Q: What does HISS give for NbPt3 [Pm-3m]?
A: The atomic volume is 15.4 Å^3/atom.
In the lab, NbPt3 (P21/m) shows a volume of 15.35 Å³/atom (diffraction).

Task: estimate the HSE06 hybrid DFT result for In$_2$Zn$_2$CdO$_6$ [R3m] (pressurized to 10 GPa).
Answer: atomic volume 12.7 Å^3/atom

Q: What does DFT (PBEsol) give for Ta2VMoGa2 [P-4m2]?
A: The lowest Γ-point phonon frequency excluding acoustic modes (imaginary reported as negative) is 66.38 cm^-1.

Task: estimate the r2SCAN+rVV10 result for CaB$_5$O$_8$(OH)·H$_2$O [P2$_1$/c].
Answer: valence-band density-of-states effective mass 5.9 m_e, 300 K effective density of valence-band states N$_V$ 3.6e+20 per cm³ and energy separation between the two highest valence bands 0.00 eV

Task: estimate the HSE06 hybrid DFT result for La2CoMnO6 [P21/c].
Answer: computed minimum direct band gap 3.04 eV

Q: What does r2SCAN meta-GGA give for ZrBa$_4$As$_4$ [P2$_1$/c]?
A: The density is 4.71 g/cm3, the ΔE vs. competing phases is -15 meV per atom and the cohesion energy is 4.17 eV per atom.

Q: What does r2SCAN meta-GGA give for AlRh$_5$Y$_2$B$_2$ [P4/mbm]?
A: The reflectivity (450 nm) is 45 %, the reflectivity (550 nm) is 48 %, the reflectivity (633 nm) is 48 % and the reflectivity (650 nm) is 48 %.

Q: What does BEEF-vdW give for AgLi$_2$Cl$_3$ [Immm]?
A: The computed bandgap is 2.77 eV.

Task: estimate the r2SCAN meta-GGA result for a Ga/6H-SiC(000$\bar{1}$) Schottky junction.
Answer: interface energy 1.42 J m-2

Task: estimate the r2SCAN meta-GGA result for Tl2AgCuF8 [P-1].
Answer: shortest Cu–F distance 1.87 angstrom, shortest Tl–F distance 2.25 angstrom and shortest Ag–F distance 2.27 angstrom

Task: estimate the r2SCAN+rVV10 result for VFr$_2$Se$_2$S [C2/m].
Answer: S quadrupolar coupling constant C$_Q$ (absolute value) 3.04 MHz and highest ν$_{NQR}$(S) 1.53 MHz

Task: estimate the r2SCAN meta-GGA result for TaTi$_5$C$_6$ [C2/m].
Answer: Fermi-level DOS projected onto Ti 3d orbitals (per eV per Ti atom) 0.23, Fermi-level DOS projected onto Ta 5d orbitals (per eV per Ta atom) 0.19 and Fermi-level DOS projected onto C 2p orbitals (per eV per C atom) 0.13

Task: estimate the r2SCAN meta-GGA result for Mg4ZrPt15 [P4/mmm].
Answer: volume-normalised absorption cross-section of a small spherical particle in water over 400–700 nm 11 μm²/μm³ and volume-normalised absorption cross-section of a small spherical particle in water over 700–1350 nm 4.6 μm²/μm³

Q: What does HISS give for BiP3S2Te4 [R3m]?
A: The computed bandgap is 0.37 eV.

Task: estimate the r2SCAN meta-GGA result for Ca4RhO6 [R-3c] (at 600 K).
Answer: third- to second-order force ratio F$_3$/F$_2$ in percent at classical thermal displacements 20, percentage share of four-phonon interactions in the scattering of heat-conducting phonons 15 and percentage contribution of tunneling to thermal conductivity 27

Task: estimate the HSE06 hybrid DFT result for SnCeNaCl$_6$ [P$\bar{3}$1c].
Answer: size of the largest magnetic moment inside any cerium atomic sphere 0.98 Bohr magnetons